Reported measurements

As measured, Ag5SbS4 (Cmc21, 40 atoms per cell, diffraction) is found to have a volume of the unit cell of 835 Å³.

As measured, TaRhSi (Pnma, Z = 4) is found to have a volume of the unit cell of 174 Å³.

Na3GaB4O9 (P21/m, 34 atoms per cell, 293 K, diffraction) was studied experimentally, and its volume of the unit cell equals 361 Å³.

HgAs2O6 (PbSb2O6 type, P-31m, Z = 1) was studied experimentally, and its volume of the unit cell equals 101 Å³.

NaTiS2 (R-3m, hexagonal axes, 12 atoms per cell, diffraction) was studied experimentally, and its volume of the unit cell equals 214 Å³.

NiO (NaCl type, Fm-3m, Z = 4, cubic phase, above about 470 K) was studied experimentally, and its volume of the unit cell equals 74 Å³.

GdCrO3 (Pnma, 20 atoms per cell, powder, 295 K, X-ray Rietveld) was studied experimentally, and its volume of the unit cell equals 224 Å³.

Ti4AlN3 (MAX phase, P63/mmc, 16 atoms per cell) was studied experimentally, and its volume of the unit cell equals 180 Å³.

HoCrO3 (Pnma, Z = 4, powder, 295 K, X-ray Rietveld) was studied experimentally, and its volume of the unit cell equals 219 Å³.

TaCu3Se4 (P-43m, Z = 1, single crystal, 298 K, single-crystal X-ray diffraction) was studied experimentally, and its volume of the unit cell equals 181 Å³.

As measured, PrBe13 (NaZn13 type, Fm-3c, 112 atoms per cell) is found to have a volume of the unit cell of 1110 Å³.

NdCu2Si2 (ThCr2Si2 type, I4/mmm, Z = 2, powder, 300 K, X-ray diffraction) was studied experimentally, and its volume of the unit cell equals 164 Å³.